{"formula": "NbWO4", "sg": "I41md", "case": "(110) surface, 7.3 Å film", "xc": "r²SCAN", "surface energy [J m-2]": 1.40}
{"formula": "LiAl(CO3)2", "sg": "No. 148", "case": "temperature: 300, grain: 20", "xc": "Boltzmann equation in PET-MAD, on a structure that the potential relaxed and DFT didn't", "average κL at 300 K (MLIP, BTE) [W/(m K)]": 8.59, "lattice thermal conductivity along the most conductive direction at 300 K from the Boltzmann transport equation with a machine-learned potential [W/(m K)]": 10.71, "phonon thermal conductivity κph in the direction where it is lowest, from the Boltzmann equation with an ML potential at 300 K [W/(m K)]": 4.34, "lattice thermal conductivity anisotropy ratio κ_max/κ_min at 300 K (BTE, machine-learned potential)": 2.47, "average isotopically pure lattice thermal conductivity at 300 K (BTE, machine-learning potential) [W/(m K)]": 8.63, "mean relative phonon linewidth at 300 K (BTE, machine-learning potential) [%]": 4.50}
{"formula": "C12H16CaN12O16Rb2", "sg": "C2/m", "xc": "r²SCAN+rVV10", "valence-band separation Ev1 − Ev2 [eV]": 0.00}
{"formula": "HfSiO4", "sg": "I41/amd", "case": "Ag substituting for Hf, 1 in 6", "xc": "GGA-PBEsol", "remark": "doubtful: the moment doesn't fit the electron count, so bands are partly filled on this k-mesh", "M_tot per cell [Bohr magnetons]": 1.222, "largest single-site spin moment (m_max) [Bohr magnetons]": 0.173}
{"formula": "silver bismuth cobalt fluoride AgBiCo2F8", "sg": "No. 65", "xc": "r²SCAN+U", "11 component of the elastic stiffness tensor in Voigt notation [GPa]": 149, "12 component of the elastic stiffness tensor in Voigt notation [GPa]": 27.6, "13 component of the elastic stiffness tensor in Voigt notation [GPa]": 44.4, "22 component of the elastic stiffness tensor in Voigt notation [GPa]": 180, "23 component of the elastic stiffness tensor in Voigt notation [GPa]": 76.1, "33 component of the elastic stiffness tensor in Voigt notation [GPa]": 109}
{"formula": "rubidium lanthanum gold sulfide RbLa2AuS4", "sg": "No. 63", "xc": "r²SCAN+rVV10", "minimum gold–sulfur bond distance d_min [Å]": 2.51, "minimum lanthanum–sulfur bond distance d_min [Å]": 2.87, "minimum rubidium–sulfur bond distance d_min [Å]": 3.25}
{"formula": "nickel(II) metavanadate", "sg": "No. 12", "xc": "HSE06, on the structure from r²SCAN+U", "high-frequency dielectric constant": 4.99}
{"formula": "BAsO3", "sg": "No. 146", "xc": "HSE", "computed direct band gap [eV]": 6.16}
{"formula": "trimanganese silicide", "sg": "No. 225", "case": "lutetium replacing manganese (LuMn) (next to 8 Mn), 1 out of 24", "xc": "PBEsol+DMFT", "largest long-lived d-shell local moment in the paramagnetic state [Bohr magnetons]": 2.387, "maximum equal-time d-shell moment [Bohr magnetons]": 2.812}
{"formula": "Sr4Sb2O", "sg": "No. 107", "case": "(001)-plane biaxial strain: +1.2%", "xc": "GGA-PBEsol", "computed band gap [eV]": 0.90}
{"formula": "Sc2HfZnN", "sg": "P4/mmm", "xc": "r²SCAN", "real part ε1 of the complex permittivity for 633 nm light": 9.5, "imaginary part of the dielectric function at 633 nm": 17}
{"formula": "strontium manganese oxide Sr5Mn5O13", "sg": "No. 83", "case": "at a temperature of 300 K", "xc": "r²SCAN+U", "κL along a in a single 100 nm grain [W/(m K)]": 2.6, "lattice thermal conductivity κL of an individual 100 nm crystallite along the b axis [W/(m K)]": 2.6, "c-axis lattice thermal conductivity of a single 100 nm grain [W/(m K)]": 4.1}
{"formula": "Sr2In3Sn", "sg": "Cm", "xc": "r²SCAN", "real part ε1 of the complex permittivity for 633 nm light": 8.7, "imaginary part of the dielectric function at 633 nm": 26}
{"formula": "cobalt diboride", "sg": "No. 59", "xc": "GGA-PBEsol", "minimum optical phonon frequency ω_min at the Γ point (imaginary modes negative) [cm-1]": 192.2}
{"formula": "Ca-Rh-Al compound CaRh2Al8", "sg": "No. 55", "xc": "r²SCAN", "E_f [eV per atom]": -0.64}
{"formula": "Y-Ir-In compound Y5Ir2In4", "sg": "No. 55", "xc": "r²SCAN", "cell volume per atom [Å³ per atom]": 24.1}
{"formula": "Y-Pd-Pt-Zn compound YPdPtZn", "sg": "No. 160", "xc": "r²SCAN", "cell volume per atom [Å³ per atom]": 18.7}
{"formula": "C10H12CuN6S2", "sg": "No. 14", "xc": "r²SCAN+rVV10", "a-axis hole mass mh,a [m₀]": 0.75}
{"formula": "Ga5N2P3", "sg": "No. 44", "xc": "GGA-PBEsol", "minimum optical phonon frequency ω_min at the Γ point (imaginary modes negative) [cm-1]": 81.97}
{"formula": "nickel aluminum phosphide Ni12AlP3", "sg": "No. 123", "xc": "HISS", "cell volume per atom [Å³ per atom]": 10.2}
{"formula": "lanthanum tin nitride LaSnN", "sg": "No. 129", "case": "at the lattice parameters of LaSnO", "xc": "HISS+SOC", "average DOS within approximately ±0.2 eV of the Fermi level [states/eV per atom]": 0.654}
{"formula": "lead iron niobium oxide Pb3FeNb2O9", "sg": "No. 164", "xc": "GGA-PBEsol", "minimum optical phonon frequency ω_min at the Γ point (imaginary modes negative) [cm-1]": -78.53}
{"formula": "C6H4F8N2O6", "sg": "No. 2", "case": "ε_biax = +1.6% in the (100) plane, all other strains zero", "xc": "r²SCAN+D3(BJ)", "computed band gap [eV]": 4.88}
{"formula": "Zr-Rh-Au compound Zr3Rh2Au3", "sg": "No. 189", "xc": "r²SCAN", "wavelength of the dip in reflectivity [nm]": 550, "minimum reflectance of the dip [%]": 41}
{"formula": "Y-Au-Al compound Y3Au4Al7", "sg": "No. 12", "xc": "r²SCAN", "11 component of the elastic stiffness tensor in Voigt notation [GPa]": 201, "12 component of the elastic stiffness tensor in Voigt notation [GPa]": 60.7, "13 component of the elastic stiffness tensor in Voigt notation [GPa]": 54.7, "22 component of the elastic stiffness tensor in Voigt notation [GPa]": 205, "23 component of the elastic stiffness tensor in Voigt notation [GPa]": 79.9, "33 component of the elastic stiffness tensor in Voigt notation [GPa]": 174}
{"formula": "YFeGe", "sg": "I4/mmm", "xc": "r²SCAN", "cell volume per atom [Å³ per atom]": 19.0}
{"formula": "arsenic(III) selenide", "sg": "No. 12", "case": "freestanding sheet, layer count 2", "xc": "rev-vdW-DF2", "cleavage energy Ecl [J m-2]": 0.41}
{"formula": "SO2", "sg": "Aea2", "xc": "B1WC", "strong-absorption onset (α = 10 μm⁻¹) [eV]": 5.158, "reflectivity R(λ = 589 nm) [%]": 6.282, "RI at 589 nm": 1.669, "optical extinction coefficient at a wavelength of 589 nm": 0.000, "RI at 193 nm": 2.236, "optical extinction coefficient at a wavelength of 193 nm": 0.626, "measured": "SO2 (Aea2): refractive index = 1.48 (film, at 670 nm, 85 K, two-angle laser interferometry)"}
{"formula": "Sr2MnSi2O7", "sg": "P-421m", "case": "at 300 K", "xc": "r²SCAN+U", "ω at 50% κph accumulation (100 nm grains) [cm-1]": 56, "ω at 90% κph accumulation (100 nm grains) [cm-1]": 242}
{"formula": "calcium iron tantalum oxide Ca2FeTaO6", "sg": "No. 14", "xc": "r²SCAN+U", "E_f [eV per atom]": -3.02}
{"formula": "AlGa3N4 (010) [wurtzite (11-20)] on top of AlGaN2 (100) [wurtzite (11-20)]", "xc": "r²SCAN+rVV10", "work of separation W_sep [J m-2]": 5.02, "minimum interfacial distance [Å]": 1.88, "interface dipole barrier [eV]": 0.240}
{"formula": "tin monocarbide", "sg": "No. 160", "xc": "r²SCAN", "E_f [eV per atom]": 0.70}